Formula, Symmetry, System, Theory, Result, lab value
orthorhombic VCu₅Au₆, Immm, -, DFT-r2SCAN, ΔE_hull 38 meV atom⁻¹; atomization energy per atom 3.77 eV/atom; density of states at the Fermi energy 0.34 per eV per atom; Sommerfeld constant without mass enhancement 9.7 mJ/(mol K²); crystal density 14.42 g/cm3; formation energy with SOC -0.057 eV/atom, -
orthorhombic ordered CaS₀.₂Se₀.₈, Immm, -, DFT-r2SCAN, min. optical phonon freq. at Γ (imag. as negative) 82.83 cm-1; directionally averaged linear coefficient of thermal expansion (CTE) at 300 K 13.68 ppm/K; Grüneisen parameter at 300 K 1.439; isobaric heat capacity at 300 K 48.10 J/(mol K); S_298.15 66.98 J/(mol K), -
tetragonal PdAu₄Zn₅, P4/mmm, -, DFT-r2SCAN, ΔE_hull 9 meV atom⁻¹; atomization energy per atom 2.81 eV/atom; density of states at the Fermi energy 0.26 per eV per atom; Sommerfeld constant without mass enhancement 6.2 mJ/(mol K²); crystal density 13.27 g/cm3; formation energy with SOC -0.301 eV/atom, -
monoclinic MgAg₈In₂, C2/m, -, DFT-r2SCAN, ΔE_hull 12 meV atom⁻¹; atomization energy per atom 2.75 eV/atom; density of states at the Fermi energy 0.26 per eV per atom; Sommerfeld constant without mass enhancement 6.7 mJ/(mol K²); crystal density 9.25 g/cm3, -
orthorhombic ZrAsP, Pnma, -, DFT-r2SCAN, ΔE_hull 54 meV atom⁻¹; atomization energy per atom 4.97 eV/atom; density of states at the Fermi energy 0.10 per eV per atom; Sommerfeld constant without mass enhancement 0.72 mJ/(mol K²); crystal density 6.01 g/cm3, -
CoAlGe, I-4m2, -, PBEsol+DMFT, electronic specific-heat coefficient γ 5.772 mJ/(mol K²), -
monoclinic Mg₈Pt₂Au, C2/m, -, DFT-r2SCAN, ΔE_hull 24 meV atom⁻¹; atomization energy per atom 3.15 eV/atom; density of states at the Fermi energy 0.34 per eV per atom; Sommerfeld constant without mass enhancement 8.8 mJ/(mol K²); crystal density 6.24 g/cm3; formation energy with SOC -0.558 eV/atom, -
trigonal BaRu₂O₆, P-31m, in the CaRu₂O₆ lattice, PBEsol+DMFT, electronic specific-heat coefficient γ 14.229 mJ/(mol K²), -
Sc2Cr4Si3C3, C2/c, -, DFT-r2SCAN, ΔE_hull 0.0 meV atom⁻¹; atomization energy per atom 5.32 eV/atom; density of states at the Fermi energy 0.25 per eV per atom; Sommerfeld constant without mass enhancement 7.0 mJ/(mol K²); crystal density 4.88 g/cm3, -
Ba2Mg3ZnSn4, P-4m2, -, DFT-r2SCAN, ΔE_hull 46 meV atom⁻¹; atomization energy per atom 2.89 eV/atom; density of states at the Fermi energy 0.21 per eV per atom; Sommerfeld constant without mass enhancement 4.9 mJ/(mol K²); crystal density 5.21 g/cm3; formation energy with SOC -0.515 eV/atom, -
scheelite-type sodium perrhenate (NaReO4), -, -, DFT-r2SCAN, isochoric heat capacity C_V at T = 50 K 31.8 J/(mol K); isochoric heat capacity C_V at T = 100 K 64.2 J/(mol K); isochoric heat capacity C_V at T = 200 K 96.6 J/(mol K); isochoric heat capacity C_V at T = 298 K 112.8 J/(mol K); isochoric heat capacity C_V at T = 600 K 135.6 J/(mol K); isochoric heat capacity C_V at T = 1000 K 144.0 J/(mol K), "heat capacity = 119 J/(mol K) (298.15 K, calorimetry)"
Hf5Ti3W6, Pm, -, PBEsol+DMFT, electronic specific-heat coefficient γ 43.43 mJ/(mol K²), -
CrCoNi, Imm2, -, DFT-r2SCAN, ΔE_hull 158 meV atom⁻¹; atomization energy per atom 4.15 eV/atom; density of states at the Fermi energy 0.81 per eV per atom; Sommerfeld constant without mass enhancement 5.73 mJ/(mol K²); crystal density 8.32 g/cm3, "CrCoNi (fcc, Fm-3m): density = 8.295 g/cm³ (polycrystal)"
orthorhombic calcium pyroniobate (Ca₂Nb₂O₇), Pna2₁, -, "a learned potential, harmonic, on a structure that the potential relaxed and DFT didn't", "ω_upper/ω_lower of the lowest phonon gap (MLIP, 1 if none) 1.03; E_ZP (ML potential) 64.6 meV atom⁻¹; vibrational contribution to the entropy at T = 298 K (ML potential) 228 J/(mol K)", "Ca2Nb2O7 (P21): standard entropy = 212.4 J/(mol K) (298.15 K, relaxation calorimetry)"
La2Ni2In, Pbam, -, DFT-r2SCAN, ΔE_hull 0.0 meV atom⁻¹; atomization energy per atom 4.36 eV/atom; density of states at the Fermi energy 0.61 per eV per atom; Sommerfeld constant without mass enhancement 7.20 mJ/(mol K²); crystal density 7.41 g/cm3, "La2Ni2In (P4/mbm): Sommerfeld coefficient = 13 mJ/(mol K²) (from 1 to 4 K, from the heat capacity, on single crystals)"
monoclinic Ti₂VC₂, C2/m, -, DFT-r2SCAN, lattice vibrational entropy at 50 K 1.5 J/(mol K); lattice vibrational entropy at 100 K 11.5 J/(mol K); lattice vibrational entropy at 200 K 43.5 J/(mol K); lattice vibrational entropy at 298 K 75.0 J/(mol K); lattice vibrational entropy at 600 K 147.5 J/(mol K); lattice vibrational entropy at 1000 K 207.5 J/(mol K), -